Simulation summary

crystal	space group	observed	functional	remark	result
WTaAl2	P4/mmm, #123	-	PET-OMAD-S (machine-learned potential)	-	lowest optical phonon at the zone centre (negative if imaginary) 78.67 cm⁻¹
A15 Mo3Sn	Pm-3n, #223	-	r²SCAN with the coupling to phonons	-	Sommerfeld coefficient γ in r2SCAN 7.81 mJ/(mol K²)
Zn2Mo3O8	P213, #198	Zn2Mo3O8 (polar hexagonal A2Mo3O8 (kamiokite type), P63mc): band gap = 1.75 eV (single crystal, optical transmittance)	DFT-HSE06	-	calculated band gap 2.24 eV
KMnBi	P4/nmm, #129	-	DFT-r2SCAN	-	volume 31.4 Å³/atom
Li7O2N	Immm	-	DFT-PBE	-	formation energy -1.15 eV/atom
NiPdAl3	P-3m1, #164	-	DFT-r2SCAN	-	density 5.54 g/cm³; cohesive energy 4.61 eV/atom; states at Fermi level 0.235 per eV per atom
Cs2Al2Sb2O7	P-3m1, #164	-	DFT-HSE06	-	calculated band gap 4.69 eV
Tb2Ti2O5S2	I4/mmm, #139	-	DFT-HSE06	4f levels left out	calculated least direct gap 1.84 eV